Simulation summary

Crystal, Symmetry, Method, Net moment [μB/atom], lab value
Fe3Sn, Pm-3m, PBE, 1.74, "Fe3Sn (P63/mmc): net moment 1.7 μB/atom (at 2 K, by SQUID magnetometry, on a single crystal)"
NaBiO3, R3c, HSE06, 0.00, -
VReCl6, R3, r²SCAN+U, 0.00, -
pyrite-type platinum dibismuthide, -, r²SCAN+rVV10, 0.00, -
Mn3Rh5Sb2, R-3m, r²SCAN, 1.59, -
CaHg2Cl4, P2_1/c, r²SCAN+rVV10, 0.00, -
potassium azide (KN3), R-3m, r²SCAN+rVV10, 0.00, -
MgPtGe, F-43m, r²SCAN, 0.00, -